Calculated properties

1. Ca4Ta2O9 (space group P21/c), pH: 7: a Pourbaix diagram (r2SCAN, with tabulated energies of ions and oxides) driving force to decompose in water at pH 7 and 1.23 V 0.22 eV per atom, share of its atoms other than O and H that dissolve or leave as gas at pH 7 and 1.23 V 58 %, volume of the solids with oxygen that it turns into at pH 7 and 1.23 V, over its own 0.5
2. Ca3Y3MnSe8 (space group R-3m): r2SCAN+rVV10 mean Bader basin volume (Ca) 13.6 Å³, mean Bader basin volume (Y) 15.3 Å³, mean Bader basin volume (Mn) 13.1 Å³, mean Bader basin volume (Se) 35.5 Å³
3. t-HfO2(001) covered by SiS2(010): r2SCAN+rVV10 with HSE06 band edges valence offset (film less substrate) 1.97 eV, conduction offset (film less substrate) -0.454 eV
4. TiTa2Sn (space group Cmcm): r2SCAN sizes of spin moments (with spin-orbit coupling, Ti) 0.57 μB
5. Cu2TiAl (space group Fm-3m): r2SCAN plasma energy 4.9 eV, root mean square Fermi speed 0.55 ×10⁶ m/s, states of both spins at Fermi level 0.40 per eV per atom, electron phonon coupling lambda 0.28, transport electron phonon coupling 0.32, phonon energy below which half of the transport coupling lies 14 meV
6. AuAsO4 (space group C2/c), Ge on As's site: HSE06 (remark: further charges may be stable) transition level above valence band (0/-1) 1.12 eV, transition level below conduction band (0/-1) 2.59 eV
7. Hf3InC2 MAX phase: r2SCAN plasma frequency 3.62 eV, rms Fermi velocity 5.89 ×10⁵ m/s, resistivity times mean free path 23.4 ×10⁻¹⁶ Ω m², lowest plasma frequency 1.48 eV, highest plasma frequency 4.31 eV, resistivity times mean free path along best axis 16.8 ×10⁻¹⁶ Ω m²
8. CrUO4 (space group Pbcn): r2SCAN+U rms displacement along one axis at 0 K (Cr) 0.036 Å, rms displacement along one axis at 0 K (U) 0.025 Å, rms displacement along one axis at 0 K (O) 0.056 Å
9. Zr2Ni3Sn2 (space group R3m): r2SCAN shear modulus 55.7 GPa, Young's modulus 148 GPa, Poisson ratio 0.33, density 8.31 g/cm³, hydrostatic bulk modulus 141 GPa, universal anisotropy index 0.34
10. SbAs3Se6 (space group P2_1/m): r2SCAN with spin–orbit coupling (remark: The undoped crystal's own electrons and holes change the coefficient by 10 μV/K or more up to 10¹⁸ per cm³ at 600 K and up to 10¹⁹ at 900 K, and the second set's often at heavier doping and lower temperature too. Those values, of which some even have their sign reversed, hang on the gap, and on giving electrons and holes the same relaxation time. r2SCAN usually makes a gap too narrow. HSE06 gives these bands a gap of 0.91 eV) undoped Seebeck coefficient (third, 300 K) -494 μV/K, undoped Seebeck coefficient (third, 600 K) -266 μV/K, undoped Seebeck coefficient (third, 900 K) -192 μV/K
11. non-crystalline IZO (Zn:In = 70:30): r2SCAN with HSE06's shift (remark: a learned potential made the glass) refractive index at 633 nm 2.150
12. BaPtAg2 (space group R3m): r2SCAN reflectance (450 nm) 46 %, reflectance (550 nm) 42 %, reflectance (633 nm) 44 %, reflectance (650 nm) 44 %
13. GaCrV2O6 (space group R3): r2SCAN+U shear modulus 77.9 GPa, Young's modulus 210 GPa, Poisson ratio 0.35, density 5.33 g/cm³, hydrostatic bulk modulus 228 GPa, universal anisotropy index 0.41
14. SrNi2F6 (space group P-31m): HSE06 sizes of the largest moments within atomic spheres (Ni) 1.76 μB
15. α-Co2P2O7 (space group P2_1/c), at 600 kelvin: r2SCAN+U lattice thermal conductivity 2.2 W/(m K), isotopically pure lattice thermal conductivity 2.2 W/(m K), lattice thermal conductivity in 100 nm grains 1.9 W/(m K), lattice thermal diffusivity 0.67 mm²/s, isochoric heat capacity 3.24 MJ/(m³ K), heat capacity weighted anharmonic linewidth percent of frequency 4.6
16. ScCoSn3 (space group Cmmm), Sn-119 Moessbauer spectrometry: r2SCAN mean isomer shift against CaSnO3 or SnO2 1.86 mm/s